rhombohedral H6 K2 O6 Pd1 [R-3]; an optimally tuned hybrid with spin-orbit coupling; calculated band gap E_g 4.97 eV
double perovskite Ba2FeMoO6, double counting: fixed, kelvin: 600; PBEsol+DMFT at 600 K with a fixed double counting; magnetic-ion PDOS normalized to the total DOS at the poorer DMFT gap edge (0 when the gap is absent or determined by a wide band) 8 %
hexagonal Ag1 Cu2 Sn1 [P-6m2]; r2SCAN; ab-plane ρ × λ 8.068 10⁻¹⁶ Ω m²; bulk resistivity × MFP, c direction 7.794 10⁻¹⁶ Ω m²
YMg2Pt [Fm-3m]; r2SCAN; net magnetization 0.00 μB/atom
hcp Re [P6_3/mmc]; PBEsol (remark: doubtful); density of states within about 0.2 eV of the Fermi energy 0.843 states/eV per atom
rocksalt SrPo; r2SCAN+rVV10; volume 39.5 Å³ per atom [expt.: volume 39.23 Å³/atom (diffraction)]
rhombohedral Eu1 Pb2 Rb6 Te6 [R-3]; PBE; ρ 4.09 g/cc; E_compound − E_competing phases 15 meV atom⁻¹; atomisation energy per atom 2.72 eV per atom; total DOS at the Fermi energy 0.23 per eV per atom
GeSi2N4 [P21/m], -2% biaxial strain in the (001) plane; revPBE; calculated band gap E_g 3.70 eV
Ag3PO4 [Ccc2]; r2SCAN; ρ 6.37 g/cc; atomisation energy per atom 4.14 eV per atom [expt.: Ag3PO4 (P-43n): density 6.37 g/cm³]
tetragonal As1 I1 Na4 [I4_1/amd]; r2SCAN+rVV10; ρ 2.69 g/cc; atomisation energy per atom 2.33 eV per atom
C15 LaMg2; PBEsol; intraband plasma frequency ω_p (isotropic average) 3.520 eV; ρ_0λ averaged over transport directions 15.38 10⁻¹⁶ Ω m²; Voigt-Reuss-Hill Poisson ratio ν_VRH 0.289; longitudinal sound velocity v_l (polycrystalline) 4.049 km/s; isotropic aggregate V_S 2.207 km/s; Debye temperature from elastic constants 243.5 K
MoPt3 [P63/mmc]; PBE; net magnetization 0.00 μB/atom
B4O5S [C2]; PBE; ΔE_f -2.06 eV per atom
orthorhombic Bi3 Sb1 [Cmc2_1], NM calculation; r2SCAN+D4; ρ 8.98 g/cc; total DOS at the Fermi energy 0.135 per eV per atom
tetragonal ordered Ta0.5Nb0.5C [P-4m2]; PBEsol; volume 13.8 Å³ per atom
cubic Ca1 F2 [Fm-3m]; PBEsol; lowest Γ-point phonon frequency excluding acoustic modes (imaginary reported as negative) 254.0 cm-1; lattice thermal conductivity at 300 K, averaged over x, y and z 9.572 W m-1 K-1; direction-averaged lattice contribution to the thermal conductivity at 300 K with every element isotopically pure 9.619 W m-1 K-1 [expt.: thermal conductivity 9.71 W/(m K) (cubic, single crystal, 309 K)]